| compound | symmetry | theory | remark | result | expt. |
|---|---|---|---|---|---|
| C49 ZrSi2 | - | MS-B86bl | - | volume 16.7 Å³/atom | volume = 16.79 Å³/atom (diffraction) |
| tetragonal RuGa3 | P4_2/mnm | DFT-HSE06 | - | calculated least direct gap 1.23 eV | - |
| La2AgAl3Ge4 | P-4m2 | DFT-r2SCAN | - | reflectance (450 nm) 61 %; reflectance (550 nm) 59 %; reflectance (633 nm) 60 %; reflectance (650 nm) 60 % | - |
| monoclinic Ta2O5 | Cm | DFT-r2SCAN | signs depend on the cell's orientation | piezoelectric strain coefficient (d31) -2.2 pC/N; piezoelectric strain coefficient (d32) 6.3 pC/N; piezoelectric strain coefficient (d33) -5.4 pC/N; piezoelectric strain coefficient (d35) -0.8 pC/N | - |